Crystal  Symmetry  Case  Theory  Remark  Result  expt.
SeTe3Zn4  P-43m, #215  -  PBEsol+D3(BJ)  -  Poisson's ratio (Hill average) 0.321; longitudinal speed of sound in a polycrystal 3.874 km/s; transverse speed of sound in a polycrystal 1.989 km/s; elastic Debye temperature 222.6 K  -
wurtzite BeO  P63mc, #186  -  PBEsol  -  elastic Debye temperature 1237 K  Debye temperature = 1173 K
rock-salt TiC  Fm-3m  -0.8% biaxial strain in the (110) plane  PBEsol  -  density 5.084 g/cm³; mean distance to the nearest neighbour 2.129 Å; shortest distance from Ti to its first shell of neighbours 2.129 Å; longest distance from Ti to its first shell of neighbours 2.143 Å; strain normal to the (110) plane 0.471 %  unstrained TiC (cubic fcc, Fm-3m): density = 4.91 g/cm³
CoMn2Rh  Fm-3m, #225  transition: Curie  PBE linear response, mean field  -  mean-field Curie temperature by linear response 727 K  -
Ac2O9Ti3  P4/mmm, #123  -  r²SCAN+U  -  density 6.70 g/cm³; energy above competing phases 21 meV/atom  -
GaN  P63/mmc, #194  -  r²SCAN+rVV10  -  theoretical smallest direct gap 1.828 eV  GaN (P63mc): band gap = 3.42 eV (direct)
inverse spinel CuFe2O4  Imma, #74  double counting: following, kelvin: 600  PBEsol+DMFT at 600 K  -  magnetic ions' share of the states at the poorer edge of the gap by DMFT, taken as 0 if there is no gap or a wide band sets it 6 %  -
AlGa2Li3S6  C2, #5  two-dimensional structure, 2-layer stack  PBE+D3(BJ)  -  cleavage energy 0.4 J/m2  -
Br7OsS  Cm, #8  -  r²SCAN+rVV10  -  energy of formation -0.1 eV/atom  -
HfSe4W  Cm, #8  two-dimensional structure, 2-layer stack  r²SCAN+D3(BJ)  -  cleavage energy 0.4 J/m2  -
FeO4Sb  I41md, #109  -  HSE06  -  theoretical band gap 2.8 eV  -
CaRuP  P4/nmm  -  r²SCAN+rVV10  -  volume 18 Å³/atom  -
NiSi2Y6  P-62m, #189  -  r2SCAN  -  net moment 0.3 μB/atom  -
Be3Nb2  Fdd2, #43  -  r2SCAN  -  volume 12 Å³/atom  -
InTe  P63/mmc, #194  two-dimensional structure, 1 monolayer  r²SCAN+rVV10  -  cleavage energy 0.2 J/m2  -
Ba2TiOF6  Cc  -  PBE  -  density 4.70 g/cm³; energy above competing phases 11 meV/atom; cohesive energy 5.59 eV/atom  -
CsLiPt  P63/mmc, #194  -  r2SCAN  -  energy of formation -0.1 eV/atom  -
GaN2Y  P3m1, #156  (11-20) in-plane biaxial strain of -0.75%  LDA  -  energy relative to the unstrained cell 1.015 meV/atom; mean in-plane stress, positive in tension -1.432 GPa  -
AlB2N3  I-4m2, #119  (100) in-plane biaxial strain of +0.5%  GLLB-SC  -  mean electron mass 0.46 m_e  -
Ca2O10RbTa3  P4/mmm, #123  -  r2SCAN  -  theoretical least direct gap 3.09 eV  -
Zr3Sn  P63/mmc  -  a learned potential, which relaxed it where DFT didn't  -  volume, as a learned potential alone relaxes it 21.83 Å³ per atom; formation energy, as a learned potential alone relaxes it -0.420 eV per atom; energy above rivals, as a learned potential alone relaxes it 29 meV per atom  -
Mg2VO3  P-3m1  -  HSE06  -  theoretical least direct gap 3.42 eV; density 4.31 g/cm³  -
CsTl  I4/mmm, #139  -  PBE  -  density 5.30 g/cm³; energy above competing phases 15 meV/atom; cohesive energy 1.48 eV/atom  -
CW(210) surface  Fm-3m, #225  -  r²SCAN+rVV10  perhaps lowered by a distortion  surface energy 1.5 J/m2  CW (P-6m2): mean surface energy = 2.8 J/m²
Zr5Al2C3  R-3m  -  PET-OMAD-S (machine-learned potential)  -  lowest optical phonon at the zone centre (negative if imaginary) 56.87 cm⁻¹  -
AsV  P63/mmc, #194  -  PET-OMAD-S (machine-learned potential)  -  shear modulus (Hill average) 97.86 GPa; Young's modulus (Hill average) 240.0 GPa; elastic constant C11 203.0 GPa; elastic constant C12 75.16 GPa; elastic constant C13 128.6 GPa; elastic constant C33 313.1 GPa  -
galena (PbS)  Fm-3m  started as Pmmn  LDA  doubtful  mean Grüneisen parameter at 300 K 2.029  Grüneisen parameter = 1.98 (polycrystal, 320 K)
BCoW  Pnma, #62  -  PBE  -  volume 10 Å³/atom  volume = 10.20 Å³/atom (diffraction)
AuCsSe3Zn2  P2221, #17  -  HSE06  -  theoretical band gap 3.0 eV  -
CuAu-I AlAs2Ga  -  -0.8% axial strain in the [001] direction  GFN1-xTB (tight binding)  -  energy relative to the unstrained cell 0.236 meV/atom; uniaxial stress, positive in tension -0.407 GPa  -
ReSc3Te2Y3  P-62m, #189  -  r²SCAN, from the Fermi surface  -  mean plasma frequency 1.76 eV  -
AlAu2Ti  Fm-3m, #225  -  PBEsol  -  volume 16 Å³/atom  -